Computed values

β-lithium aluminide (at 20 gigapascals) was studied in PBEsol (remark: doubtful), where its e-ph coupling constant equals 0.222.
Experiment gives Ta (Im-3m) an electron–phonon coupling constant of 0.78 (inversion of superconducting tunnelling spectra). Within PBEsol, tantalum (Im-3m) is found to have an e-ph coupling constant of 0.940 and an electron mean free path λ (300 K) of 3.724 nm.
AlB2-type TiB2 (P6/mmm) (at 4.5 GPa) was studied in PBEsol, where its e-ph coupling constant equals 0.112 and its electron mean free path λ (300 K) equals 43.62 nm.
Within PBEsol, GaAlNAs (Pmm2) (remark: doubtful) is found to have an e-ph coupling constant of 0.386 and an electron mean free path λ (300 K) of 8.342 nm.
A15 Mo3Si (Pm-3n) was studied in r2SCAN, where its e-ph coupling constant equals 0.428 and its electron mean free path λ (300 K) equals 7.554 nm.
Within r2SCAN, B2 RuHf (Pm-3m) is found to have an e-ph coupling constant of 0.103 and an electron mean free path λ (300 K) of 52.16 nm.
Within PBEsol, rocksalt titanium nitride (Fm-3m) ((110) biaxial strain, ε = -0.5%) is found to have an e-ph coupling constant of 0.662 and an electron mean free path λ (300 K) of 4.472 nm.
B2 ScRu (Pm-3m) was studied in r2SCAN, where its e-ph coupling constant equals 0.369 and its electron mean free path λ (300 K) equals 11.04 nm.
rocksalt yttrium monosulfide (Fm-3m) was studied in r2SCAN, where its e-ph coupling constant equals 0.749 and its electron mean free path λ (300 K) equals 4.045 nm.
Experimentally, unstrained Pt (Fm-3m) has an electron–phonon coupling constant of 0.6 (empirical, from tunnelling, Tc and specific heat). Within PBEsol, fcc platinum (under uniaxial strain of +3% in the [110] direction) is found to have an e-ph coupling constant of 0.559 and an electron mean free path λ (300 K) of 5.934 nm.
scandium trialuminide (Pm-3m) (lattice fixed to that of LiAl<sub>3</sub>) was studied in r2SCAN, where its e-ph coupling constant equals 0.174 and its electron mean free path λ (300 K) equals 27.64 nm.
face-centered cubic palladium (at 8 gigapascals) was studied in PBEsol, where its e-ph coupling constant equals 0.322 and its electron mean free path λ (300 K) equals 8.414 nm.
Experiment gives ScS (rocksalt, Fm-3m) at ambient pressure an electron–phonon coupling constant of 0.61 (ceramic, by McMillan's formula, specific heat with McMillan formula). Within PBEsol, NaCl-type scandium monosulfide (at 4 gigapascals) (remark: doubtful) is found to have an e-ph coupling constant of 0.671.
MoPt (Pmma) (+2.25% biaxial strain in the (010) plane) was studied in PBEsol, where its e-ph coupling constant equals 0.563 and its electron mean free path λ (300 K) equals 5.255 nm.
Within PBEsol, fluorite-type platinum dialuminide (under biaxial strain of +2.4% in the (110) plane, other dimensions fixed) is found to have an e-ph coupling constant of 0.422 and an electron mean free path λ (300 K) of 12.61 nm.
Within r2SCAN, YP (Fm-3m) (remark: doubtful) is found to have an e-ph coupling constant of 0.087 and an electron mean free path λ (300 K) of 33.05 nm.